At the r2SCAN level, hexagonal BaAu5 (space group P6/mmm, #191) shows an incompressibility of 92 GPa.

According to r2SCAN, orthorhombic Mg3WN3 (space group Cmcm, #63) has a reflectance at 450 nm of 36 %, a reflectance at 550 nm of 34 %, a reflectance at 633 nm of 30 % and a reflectance at 650 nm of 29 %.

At the r2SCAN level, monoclinic LaY2Ta3O12 (space group C2/c, #15) shows an ε_s of 21.1.

At the r2SCAN level, trigonal ZrTa2C3 (space group P-3m1, #164) shows a calculated E_g of 0.00 eV.

According to r2SCAN+rVV10, rhombohedral Hg3In2S6 (space group R3, #146) has a ΔE(VB1–VB2) of 0.00 eV.

According to r2SCAN, Fe2CuGe2 (space group Pmma) (remark: metallic, and in good metals electrons carry most of the heat) has a bulk-to-shear modulus ratio of 1.65, a longitudinal speed of sound of 5.22 km s⁻¹, a v_t of 3.02 km s⁻¹, a mean sound speed of 3.35 km s⁻¹, a θ_D of 419 K and a minimal lattice thermal conductivity (k_min) of 1.1 W/m·K. Measurements on it find a Debye temperature of 385 K (orthorhombic Pmma, ceramic, calorimetric, low-temperature specific heat).

At the r2SCAN+U level, tetragonal KTl2Ni2F7 (space group I4/mmm, #139) shows a highest spin moment in any atom-centred sphere of 1.73 Bohr magnetons.

At the HSE06 with spin-orbit coupling where it matters, at 300 K level, tetragonal SrZnAsF (space group P4/nmm, #129) shows a m*_DOS,e (HSE06) of 0.37 m0.

At the r2SCAN level, tetragonal Ta3Pt4 (space group I4/mmm, #139) shows an unscreened plasma energy of the conduction electrons of 4.21 eV, a minimum unscreened plasma energy over polarizations of 2.81 eV, a first (lowest) plasmon energy of 15.55 eV, an opaque-surface solar absorptance α_sol of 47 %, a visible light transmittance of a 10 nm film of 21 % and an energy width ΔE of the hyperbolic window of 0.00 eV.

According to r2SCAN, orthorhombic SrNiGe2 (100) (space group Cmmm, #65) (10.3 Å thick) has a surface energy γ of 0.90 J/m².

According to r2SCAN, tetragonal Sc3Au2 (space group P4/mbm, #127) has a shear modulus of elasticity of 27.3 GPa, a tensile modulus of 75.1 GPa, a negative ratio of transverse to axial strain of 0.37, a mass density of 8.43 g/cm^3, a bulk modulus under hydrostatic loading of 99.0 GPa and an elastic anisotropy (universal index) of 1.3.

According to r2SCAN, monoclinic Al8Sb2Te9 (space group P2_1, #4) has an atomic volume of 31.9 Å^3/atom.

According to r2SCAN, NbCoPt6 (space group C2/m) has an absolute value of the nuclear quadrupole coupling constant of cobalt of 47.4 MHz and a highest-frequency Co NQR line of 10.1 MHz.

According to r2SCAN with spin–orbit coupling, tetragonal Fe4Ir2AlSi (space group P-4m2, #115) has a magnetic polarization J (spin only) of 1.25 T.

At the r2SCAN level, tetragonal Sc5Al2Sb (space group I4/mcm, #140) shows a plasma frequency of 1.92 eV, a root mean square (RMS) electron velocity on the Fermi surface of 2.09 ×10⁵ m/s, a product of resistivity and mean free path of 30.3 ×10⁻¹⁶ Ω m², a plasma frequency along the direction where it is lowest of 1.89 eV, a ħω_p (max) of 1.94 eV and a ρλ along the most favorable axis of 29.9 ×10⁻¹⁶ Ω m².

According to r2SCAN with spin–orbit coupling, conduction electrons in trigonal SnP3O9 (space group P312, #149) has a thermoelectric power at 600 K and a carrier density of 1e+18 cm⁻³ of -611 uV/K, a thermoelectric power at 600 K and a carrier density of 1e+19 cm⁻³ of -413 uV/K, a thermoelectric power at 600 K and a carrier density of 1e+20 cm⁻³ of -220 uV/K and a thermoelectric power at 600 K and a carrier density of 1e+21 cm⁻³ of -43 uV/K.